First-principles data

As measured, unstrained CrN (Fm-3m) has a volume of 8.92 Å³/atom (diffraction). When CrN (I4/mmm) (biaxially strained by -2% in the (110) plane) is calculated with PET-OMat-S (machine-learned potential), the cell volume per atom is 8.6 Å³ per atom.